compound	space group	case	method	result	experimental value
K₂TiH₆	Fm3̄m, cubic	-	r²SCAN	atomic volume 17 Å^3/atom	-
ordered InP₀.₅As₀.₂₅Sb₀.₂₅	P4̄m2, tetragonal	(001) in-plane biaxial strain of +0.75%	MACE-MPA-0 (machine-learned potential)	atomic volume 30 Å^3/atom	-
reidite (ZrSiO4)	I41/a	-	PET-OMAD-S (machine-learned potential)	atomic volume 10 Å^3/atom	volume = 10.09 Å³/atom (diffraction)
V₂CrSi	P4₂/mmc, tetragonal	-	GGA-PBE	atomic volume 12 Å^3/atom	-
RbCu₃O₄	P4/mmm, tetragonal	-	r2SCAN+rVV10	net magnetic moment μ 0.0 Bohr magnetons per atom	-
WTiC2	P-6m2	on the lattice of WMoC2	GGA-PBEsol	ρ(300 K) 62 uOhm cm	-
Ni₂(PO₄)F	C2/m, monoclinic	-	r2SCAN+U	ΔE_f -2.0 eV/atom	-
Li3NdSb2	P-3m1	-	PBEsol, harmonic	maximum phonon frequency (PBEsol) 402 1/cm; GGA-PBEsol frequency of the leading phonon instability (negative, 0 if absent) 0 1/cm; lowest zone-centre optic phonon wavenumber calculated with PBEsol (negative when imaginary) 92 1/cm; mean vibration frequency ⟨ω⟩ of antimony atoms with the PBEsol functional 103 1/cm; PBEsol rms displacement of Sb along one axis at 298 K 0.092 angstrom; PBEsol rms displacement of Sb along one axis at 0 K 0.0391 angstrom	-
ordered NiGe₀.₅Si₀.₅(010) surface	Pmc2₁, orthorhombic	17.3 Å thick layer	GGA-PBE	mean distance to the closest neighbouring atom 2.310 angstrom; z_max − z_min of the slab's atomic positions 15.84 angstrom; shortest interatomic contact 2.231 angstrom	-
TiCuZn2	P4/mmm	-	r2SCAN+rVV10	ρ_calc 7.15 g/cm³; cohesive energy (E_coh) 3.24 eV/atom; density of states at the Fermi level 0.381 per eV per atom	-
Rb2NaScCl6	Fm-3m	-	r2SCAN+rVV10	atomic volume 27 Å^3/atom	-
YGa	I4₁/amd, tetragonal	-	r²SCAN	net magnetic moment μ 0.1 Bohr magnetons per atom	-
CaY₂Co₂Ni₇	R3̄m, rhombohedral	-	r²SCAN	highest magnetic moment on any atom 1.94 μ_B; saturation magnetization 0.36 T; absolute DOS spin polarization at E_F 55 %; energy of the lowest non-ferromagnetic order relative to the ferromagnetic state 11.5 meV per magnetic atom	-
fcc titanium	-	P = 12 GPa	r²SCAN	atomic volume 16 Å^3/atom	Ti (P63/mmc) at ambient pressure: volume = 17.66 Å³/atom (diffraction)
Na2ThF6	Immm	-	r²SCAN	ρ_calc 5.05 g/cm³; decomposition energy ΔE_d (compound minus competing phases) 28 meV/atom; cohesive energy (E_coh) 5.29 eV/atom	-
TiSnO₄	Pm, monoclinic	-	r²SCAN	ρ_calc 5.61 g/cm³; decomposition energy ΔE_d (compound minus competing phases) 34 meV/atom; cohesive energy (E_coh) 5.78 eV/atom	-